crystal & symmetry & system & theory & remark & result & measured \\
\hline
RbTl$_2$BiF$_6$ & P2$_1$/c & - & r2SCAN & - & EFG V$_{zz}$ (Bi) -7.04 ×10²¹ V/m²; Bi-site field-gradient asymmetry parameter 0.82; magnitude of C$_Q$(Bi) 71.9 MHz; position of the highest-frequency peak in the bismuth NQR spectrum 11.3 MHz & - \\
K$_2$SnO$_3$ & Cmc2$_1$ & spin-paired calculation & r²SCAN+rVV10 & - & volume per atom 17 Å^3/atom & K2SnO3 (Pnma): volume = 17.66 Å³/atom (diffraction) \\
Pnma Ni2Si(101) on P63/mmc Zr(0001) & - & - & r²SCAN+rVV10 & - & work of separation W$_{sep}$ 4.41 J m-2; shortest nearest-neighbor distance across the interface 2.43 Å; contact potential V$_c$ 0.578 eV & - \\
Ti$_4$MnPd & P4/mmm & - & r2SCAN & - & unscreened Drude plasma frequency ħω_p 3.67 eV; minimum principal-axis bare plasma energy ħω_p,min 1.84 eV; lowest plasmon energy ħω_pl 9.61 eV; plasmonic FOM (−Re ε/Im ε) at 633 nm 0.18; α$_s$ (opaque sample) 39 %; fraction of daylight transmitted by a 10-nm-thick film 24 % & - \\
Ta7Co6 & R-3m & - & r2SCAN & - & J$_s$ 0.065 T; spin polarization at E$_F$ -10 % & - \\
Sr2CaUO6 & P21/c & electrons & HSE06+SOC & The electrons are so heavy that they may hop rather than move in bands, which the calculation assumes & peak thermoelectric power factor per relaxation time at 300 K 0.63 ×10¹⁰ W/(m K² s); peak thermoelectric power factor per relaxation time at 600 K 0.35 ×10¹⁰ W/(m K² s); peak thermoelectric power factor per relaxation time at 900 K 0.24 ×10¹⁰ W/(m K² s) & - \\
Hf4Ti2In3N3 & C2/c & - & r2SCAN & - & Hf 5d contribution to N(E$_F$) in states per eV per Hf atom 0.51; Ti 3d contribution to N(E$_F$) in states per eV per Ti atom 1.03; In 5s contribution to N(E$_F$) in states per eV per In atom 0.012; In 5p contribution to N(E$_F$) in states per eV per In atom 0.16; N 2p contribution to N(E$_F$) in states per eV per N atom 0.049 & - \\
ScPt$_3$(100) [Pm$\bar{3}$m]/CaGeN$_2$(001) [I$\bar{4}$2d] & - & - & r²SCAN+rVV10 with HSE06 band edges & this method failed a lab check: a barrier's change between two metals on one substrate & n-type barrier height 2.15 eV; p-type barrier height 1.86 eV & - \\
NaTlNpF$_6$ & P$\bar{3}$1c & - & r²SCAN+U & - & modulus of the Np atomic spin moment with SO coupling 2.45 μB; total spin moment M$_{spin}$ with spin–orbit coupling (SOC) 2.87 μB per formula unit & - \\
Mn$_3$Fe$_2$Ge & P2/c & - & r2SCAN & - & ΔH$_f$ 0.0 eV/atom & - \\
La$_2$Pt$_5$Ga$_4$ & Fmmm & - & r2SCAN & - & L* 76; CIELAB a* 0.00; CIELAB yellow-blue coordinate b* 10; CIELAB chroma C* 10 & - \\
FeB-type YPt & - & - & optB86b-vdW & - & ΔH$_f$ -1.3 eV/atom & formation enthalpy = -208 kJ/mol (powder, direct synthesis calorimetry at 1473 K) \\